DFT results

We ran PBE+SOC on cubic Li3Sb and found that its electron effective mass m* is 0.35 m_0.
When FeSi-type OsSi [P213] is calculated with GW (G0W0@PBE), the calculated lowest direct band-gap energy E_dir is 0.888 eV. In the lab, it shows a band gap of 0.34 eV (direct).
When Ti3RhH [P42/mmc, tetragonal] is calculated with r2SCAN+rVV10, the formation enthalpy is -0.45 eV per atom.
We ran r2SCAN+rVV10 on ordered Ta0.5Nb2.5Te2 [P4/mmm, tetragonal] (wavelength: 633, thickness: 10) and found that its lowest principal plasma energy is 1.36 eV, its ratio of the second-largest to the largest principal plasma energy is 1, its R at 633 nm is 49 %, its −Re(ε)/Im(ε) at a wavelength of 633 nm is 0.00, its L* is 74 and its a* (CIE 1976 L*a*b*) is 1.
We ran r2SCAN+U on RbNiCrF6 [Imma] (remark: the magnetic order is undecided) and found that its magnetization M is 0.11 μB per atom.
We ran r2SCANh on PbHgO2 [R-3m, rhombohedral] (lattice fixed to that of BaHgO2) and found that its calculated bandgap energy is 2.56 eV.
When PdPtSn2 [P-3m1, trigonal] is calculated with optB86b-vdW, the cell volume per atom is 20.3 A^3/atom.
We ran PBE on NaReO4 [P-1, triclinic] and found that its mass density is 3.06 g cm⁻³ and its atomization energy per atom is 5.45 eV per atom. In experiments on NaReO4 (I41/a), the density is 5.39 g/cm³.
When CsCl-type CsI [Pm-3m] is calculated with PBEsol, the Voigt–Reuss–Hill shear modulus is 7.93 GPa, the polycrystalline Young's modulus (Hill) is 19.72 GPa, the single-crystal elastic constant C11 is 24.95 GPa, the single-crystal elastic constant C12 is 6.76 GPa, the single-crystal elastic constant C44 is 7.23 GPa and the highest phonon frequency at q = 0 for the cell used in the calculation is 66.84 cm-1. Experimentally, it has a shear modulus of 7.1 GPa (cubic, polycrystal, 293 K), a Young's modulus of 18 GPa (cubic, 293 K, polycrystal average from single-crystal data), a C11 of 24.52 GPa (single crystal, 300 K), a C12 of 7.93 GPa (single crystal, 4.2 K) and a C44 of 6.4 GPa (CsCl structure, 298 K, adiabatic).
We ran r2SCAN on U4BN4 [Cmcm, orthorhombic] and found that its mass density is 13.59 g cm⁻³, its ΔE vs. competing phases is 20 meV/atom, its atomization energy per atom is 6.64 eV per atom and its density of states at the Fermi energy is 0.53 per eV per atom.
When SnS [P-6m2, hexagonal] is calculated with PBE, the mass density is 5.02 g cm⁻³, the ΔE vs. competing phases is 177 meV/atom, the atomization energy per atom is 3.39 eV per atom and the density of states at the Fermi energy is 0.20 per eV per atom. In the lab, SnS (Pnma) shows a cohesive energy of 682 kJ/mol (heats of formation). In the lab, SnS (herzenbergite, Pnma) shows a density of 5.22 g/cm³.
When Si2BrF7 [P1, triclinic] is calculated with rev-vdW-DF2, the mass density is 2.37 g cm⁻³ and the ΔE vs. competing phases is 14 meV/atom.
When SrMg2Pd2 [P4/nmm, tetragonal] is calculated with r2SCAN, the magnetization M is 0.00 μB per atom.
We ran LDA on a two-dimensional (2D) nanosheet of 1T-SnSe2 (3-layer) and found that its cleaving energy is 0.22 J/m2.
We ran r2SCAN+rVV10, for one domain at 0 K on Cs2TeSe2 [Imm2] and found that its unsigned longitudinal piezoelectric modulus d in the c direction is 321.7 pC/N.
When VCrO2Cl2 [Pmm2, orthorhombic] is calculated with LDA+U, the min. optical phonon freq. at Γ (imag. as negative) is 72.20 cm-1.
We ran PBE on Li7SbS2 [Immm] and found that its magnetization M is 0.00 μB per atom.
When CsRh2Cd4 [P4/mmm, tetragonal] is calculated with r2SCAN, the current spin polarisation (positive for majority spin) is 0.0 %, the min. plasma freq. over all directions is 2.27 eV, the largest principal plasma frequency is 3.85 eV, the ρ_0λ is 24.0 10⁻¹⁶ Ω m², the best-axis ρλ product is 19.9 10⁻¹⁶ Ω m² and the ρλ figure of merit along the least favorable axis is 41.2 10⁻¹⁶ Ω m².
We ran r2SCAN+rVV10 on Cs2Pd3S4 [Fmmm, orthorhombic] and found that its cell volume per atom is 25.9 A^3/atom. In the lab, Cs2Pd3S4 (C2/m) shows a volume of 25.94 Å³/atom (diffraction).
We ran PET-OMAD-S (machine-learned potential) on VRuSi [F-43m, cubic] and found that its cell volume per atom is 15.0 A^3/atom.
We ran r2SCAN+rVV10 on LiRaPo3 [Cmcm, orthorhombic] and found that its mass density is 7.97 g cm⁻³, its ΔE vs. competing phases is 29 meV/atom, its atomization energy per atom is 3.11 eV per atom and its density of states at the Fermi energy is 0.15 per eV per atom.
When PrAlSi [I41md, tetragonal] is calculated with r2SCAN, the formation enthalpy is -0.73 eV per atom.
We ran r2SCAN+rVV10 on CsMgAs [P4/nmm, tetragonal] and found that its cell volume per atom is 30.2 A^3/atom.
When CrPS4 [C2/m, monoclinic] is calculated with r2SCAN+rVV10, the largest local moment is 2.72 Bohr magnetons, the J_s is 0.00 T and the E(lowest non-FM order) − E(FM) is -1 meV per magnetic atom. Measurements on CrPS4 (C2/m) find an ordered moment of 2.8 μB (for Cr, give or take 0.1, at 3 K, by neutron diffraction, on a powder).